Simulation summary

At the r²SCAN+U level, RhFe₂O₆ (P4₂/mnm) shows a main component V_zz of the EFG tensor at Fe of 2.31 ×10²¹ V/m², a (V_xx − V_yy)/V_zz at the Fe site of 0.88, a main component V_zz of the EFG tensor at Rh of -5.97 ×10²¹ V/m² and a (V_xx − V_yy)/V_zz at the Rh site of 0.29.
At the r2SCAN level, YSrBaSbO₆ (P222) shows a pressure coefficient of the band gap dE_g/dP of 70.3 meV/GPa, a calculated band gap volume deformation potential of -10.1 eV, a calculated dE_g^dir/d ln V of -10.1 eV and a B of 144 GPa.
According to HSE06, Ti₂Se₃ (R3̄c) has a calculated E_gap of 0.2 eV.
At the r²SCAN+rVV10 level, RbAuBr2Cl (C2/m) shows an energy separation between the two highest valence bands of 0.82 eV.
According to r2SCAN, NiPdPt4 (P4/mmm) has an ε_2^inter(0.5 eV) of 131, an ε_2^inter(0.75 eV) of 65, an ε_2^inter(1 eV) of 44, an ε_2^inter(1.25 eV) of 35, an ε_2^inter(1.5 eV) of 30 and an ε_2^inter(2 eV) of 20.
At the r2SCAN level, Ga₅Rh₄Mn (P4/mmm) shows a normalized volume derivative of the magnetic moment, (V/M)(dM/dV) of 1.48 and a B of 168 GPa.
At the r2SCAN level, Pt₉Pd₂Fe (P4/mmm) shows a B_0 of 248 GPa.
According to HSE06, RuNbGe (P6̄m2) has a B_0 of 235 GPa.
According to r²SCAN+rVV10 with HSE06 band edges, Ni_{Sb} in orthorhombic BiSbSe₃ (Δμ at the growth limit of lowest defect ΔH_f) has a ΔH_f (E_F = E_VBM + E_g/2) of 1.09 eV.
At the HSE06 level, the In₃Cu(010) surface (P2₁/m) (slab thickness = 3.9 Å) (remark: doubtful) shows a mean density of states in a window of roughly ±0.2 eV centred on E_F of 0.761 states/eV per atom.
According to r²SCAN+rVV10, ThGdAs₂ (R3̄m) has a ρλ product along the least favorable axis of 20.4 ×10⁻¹⁶ Ω m².
According to r²SCAN+rVV10, I4̄2m Cu₂CdSnTe₄(001) on top of F4̄3m GaN(100) has an ideal work of separation of 2.08 J/m2, a shortest interatomic distance across the interface of 1.85 Å and an interface dipole of -1.96 eV.
According to r2SCAN, BiSnNb (Fddd) has a main component V_zz of the EFG tensor at Bi of -36.4 ×10²¹ V/m², a (V_xx − V_yy)/V_zz at the Bi site of 0.37, an absolute value of the nuclear quadrupole coupling constant of bismuth of 372 MHz and a Bi NQR frequency ν_NQR (highest line) of 61.2 MHz.
At the r2SCAN level, Co2RhIr (I-4m2) shows a reflectivity (450 nm) of 71 %, a reflectivity (550 nm) of 71 %, a reflectivity (633 nm) of 68 % and a reflectivity (650 nm) of 67 %.
At the r2SCAN level, Al₈Mn₄U (I4/mmm) shows a mean atomic volume of 16 A^3/atom. When it is measured, the volume is 15.17 Å³/atom (diffraction).
At the r²SCAN+D4 level, the Bi₂UO₆(112̄0) surface (P3̄m1) (slab thickness = 3.9 Å) (remark: doubtful: it includes the strain energy of another functional's geometry) shows a γ_surf of 0.4 J/m2.
At the PBEsol level, Pd₃Ti (Pmmn) (ε_biax = +3% in the (001) plane) shows an energy relative to the unstrained structure of 23.38 meV atom⁻¹ and an avg. in-plane stress (+ = tension) of 8.399 GPa.
According to r²SCAN+rVV10 with HSE06 band edges, R-3m NaLuS2(10-11) on R-3m NaHF2(01-12), fit 2 has a VBO (NaLuS₂ − NaHF₂) of 5.05 eV and a CBO (NaLuS₂ − NaHF₂) of -1.11 eV.
At the r²SCAN shifted to the HSE06 gap + SOC level, NpCsO₄ (P4/mmm) shows a refractive index n (λ → ∞) of 2.13, a high-frequency relative permittivity of 4.52, an index of refraction n for 589 nm light of 2.32, a zero-frequency electronic birefringence Δn(0) of 0.193, a birefringence at 589 nm of 0.389 and a direct optical absorption onset E_onset at 1 μm⁻¹ of 2.41 eV.
According to r²SCAN+U, Fe₂BiCaO₆ (R3) has an elastic stiffness C15 of -5.7 GPa.
According to r2SCAN, Cd₂Rb₂O₃ (C2/m) has a heat of formation of -1.2 eV per atom.
At the r²SCAN+rVV10 level, C₂₀H₂₂N₂O₁₀ (P1̄) shows a shear modulus G of 7.7 GPa, a tensile modulus of 20.1 GPa, a Poisson's coefficient ν of 0.31, a ρ_calc of 1.63 g/cm3, a B of 13.8 GPa and an elastic anisotropy index Aᵁ of 5.4.
At the r²SCAN + SOC level, Rh₂GaBiS₆ (P2₁/m) (remark: The undoped crystal's own electrons and holes change the coefficient by 10 μV/K or more up to 10¹⁸ per cm³ at 600 K and up to 10¹⁹ at 900 K, and the second set's often at heavier doping and lower temperature too. Those values hang on the gap, and on giving electrons and holes the same relaxation time. r2SCAN usually makes a gap too narrow. HSE06 gives these bands a gap of 1.55 eV) shows an intrinsic Seebeck coefficient at 600 K of -83 μV K⁻¹ and an intrinsic Seebeck coefficient at 900 K of -52 μV K⁻¹.
According to r²SCAN+D3(BJ), MoWAs₂Br₂ (P3m1) ((0001) in-plane biaxial strain of +2%, no out-of-plane cell relaxation) has a mean nearest-neighbor separation of 2.578 Å, a smallest first-neighbour distance of molybdenum of 2.569 Å and a d_max from Mo to its first coordination shell of 2.596 Å.